{"compound": "YCdSi", "space_group": "P-62m, hexagonal", "system": "with the lattice vectors of YAgSi", "method": "HSE06", "density of states within about 0.2 eV of the Fermi level [states/eV per atom]": 0.625}
{"compound": "Al4N2AsSb", "space_group": "Pmm2, orthorhombic", "system": "+1% (100) biaxial strain", "method": "LDA", "density of states within about 0.2 eV of the Fermi level [states/eV per atom]": 0.220}
{"compound": "Zr4Cr2IrRh", "space_group": "P4/mmm, tetragonal", "method": "OFR2", "density of states within about 0.2 eV of the Fermi level [states/eV per atom]": 0.682, "spin polarisation near the Fermi level [%]": -52.37, "largest spin moment on one atom [μB]": 1.334}
{"compound": "ZrTi2V6", "space_group": "C2/m, monoclinic", "system": "pressurized to 15 GPa", "method": "optPBE-vdW", "density of states within about 0.2 eV of the Fermi level [states/eV per atom]": 1.499}
{"compound": "Ca2Ag3In2", "space_group": "C2/m", "system": "(001) surface, 19.6 Å film", "method": "SCAN+rVV10", "density of states within about 0.2 eV of the Fermi level [states/eV per atom]": 0.512}
{"compound": "MgPtSn(10-10)", "space_group": "P-62m, hexagonal", "system": "d_slab = 17.2 Å", "method": "r2SCAN+D3(BJ)", "remark": "doubtful", "density of states within about 0.2 eV of the Fermi level [states/eV per atom]": 0.320}
{"compound": "MgZrGa6", "space_group": "P4/mmm, tetragonal", "method": "N12", "density of states within about 0.2 eV of the Fermi level [states/eV per atom]": 0.357}
{"compound": "TiAl3-type Pd3In", "space_group": "I4/mmm", "system": "-3% biaxial strain in the (001) plane", "method": "r²SCAN", "density of states within about 0.2 eV of the Fermi level [states/eV per atom]": 0.486, "mean Fermi velocity [10⁵ m/s]": 5.922, "energy relative to the unstrained cell [meV/atom]": 11.82, "mean in-plane stress, positive in tension [GPa]": -3.889}
{"compound": "inverse Heusler Mn2RuSn", "space_group": "F-43m, cubic", "system": "-0.5% (111) biaxial strain", "method": "HISS", "density of states within about 0.2 eV of the Fermi level [states/eV per atom]": 0.294, "spin polarisation near the Fermi level [%]": 41.37, "largest spin moment on one atom [μB]": 4.302}
{"compound": "MgZrIrCo", "space_group": "F-43m, cubic", "system": "+3% (110) biaxial strain", "method": "r²SCAN", "density of states within about 0.2 eV of the Fermi level [states/eV per atom]": 0.300, "mean Fermi velocity [10⁵ m/s]": 3.306, "energy relative to the unstrained cell [meV/atom]": 24.71, "mean in-plane stress, positive in tension [GPa]": 7.847}
{"compound": "Co2FeAl", "space_group": "Fm-3m, cubic", "system": "(001) biaxial strain, ε∥ = -3%, ε⊥ = 0", "method": "LDA", "density of states within about 0.2 eV of the Fermi level [states/eV per atom]": 0.637, "mean Fermi velocity [10⁵ m/s]": 3.125, "spin polarisation near the Fermi level [%]": -32.03, "largest spin moment on one atom [μB]": 2.464, "energy relative to the unstrained cell [meV/atom]": 32.63, "mean in-plane stress, positive in tension [GPa]": -17.20, "expt.": "CoFe0.5Al0.5 (Pm-3m): ordered moment 2.68 μB (film, 10 nm, for Fe, 300 K, XMCD sum rules)"}
{"compound": "YPt2In", "system": "(010) film, about 9 Å thick (on the ordered crystal's own axes), with Cd for the outermost In", "method": "LDA", "density of states within about 0.2 eV of the Fermi level [states/eV per atom]": 0.534}
{"compound": "NbMoAs2", "space_group": "Imm2, orthorhombic", "method": "GGA-PBEsol", "density of states within about 0.2 eV of the Fermi level [states/eV per atom]": 0.411, "mean Fermi velocity [10⁵ m/s]": 4.413, "shear modulus (Hill average) [GPa]": 102.5, "Young's modulus (Hill average) [GPa]": 260.6, "Drude plasma energy (mean over directions) [eV]": 3.756, "resistivity times mean free path, ρλ (mean over directions) [10⁻¹⁶ Ω m²]": 16.76}
{"compound": "Ba2GaAl", "space_group": "R3m", "system": "+4.5% biaxial strain in the (0001) plane, other dimensions held", "method": "SCAN", "density of states within about 0.2 eV of the Fermi level [states/eV per atom]": 0.585, "mean Fermi velocity [10⁵ m/s]": 2.546}
{"compound": "ordered Sn0.5Ge1.5C", "space_group": "P3m1, trigonal", "system": "+0.8% (0001) biaxial strain", "method": "HSE06", "density of states within about 0.2 eV of the Fermi level [states/eV per atom]": 0.082, "energy relative to the unstrained cell [meV/atom]": 1.672, "mean in-plane stress, positive in tension [GPa]": 2.006}
{"compound": "V2Ag", "space_group": "Fmmm, orthorhombic", "method": "GGA-PBEsol", "density of states within about 0.2 eV of the Fermi level [states/eV per atom]": 0.901, "mean Fermi velocity [10⁵ m/s]": 2.800, "shear modulus (Hill average) [GPa]": 47.27, "Young's modulus (Hill average) [GPa]": 129.3, "Drude plasma energy (mean over directions) [eV]": 4.438, "resistivity times mean free path, ρλ (mean over directions) [10⁻¹⁶ Ω m²]": 10.16}